Simulation summary

Formula  Symmetry  Functional  Result  experimental value
Sc8PTe3Se3  R-3m  r2SCAN  D(EF) with spin-orbit interaction 0.43 per eV per atom  -
Cs1 Li1 Mo3 O10  Pnma  r2SCAN  energy spacing of the two uppermost valence bands 0.00 eV  -
fluorite-type LaH2  Fm-3m  rSCAN  average volume per atom 15.2 Å3/atom  volume 15.09 Å³/atom (diffraction)
Co3 N1 Nb3  Fd-3m  r2SCAN  EFG Vzz (Nb) 3.98 ×10²¹ V/m²; Nb quadrupolar asymmetry parameter ηQ 0.43; absolute value of the nuclear quadrupole coupling constant of niobium 30.8 MHz; Nb NQR frequency ν_NQR (highest line) 5.06 MHz; EFG Vzz (N) -0.56 ×10²¹ V/m²; N quadrupolar asymmetry parameter ηQ 0.00  -
Ag1 Al1 Ti1  Immm  HSE06  calculated E_gap 0.00 eV  -
akimotoite (magnesium metasilicate)  R-3  r2SCAN+D4  a-axis length 4.721 Å; lattice parameter c 13.516 Å  a = 4.736, c = 13.55 Å (akimotoite (ilmenite type), 298 K)
LaOBr (lanthanum oxybromide)  P4/nmm  r2SCAN  shear elastic modulus 27.6 GPa; Young's modulus 67.8 GPa; Poisson ratio 0.23; D_calc 5.94 g/cc; bulk modulus −V(∂P/∂V) 26.3 GPa; universal elastic anisotropy index 4.9  density 6.11 g/cm³ (PbFCl type, X-ray density from lattice constants, X-ray diffraction)
Si9 Sn1  Imm2  HSE06  calculated E_gap 0.71 eV  -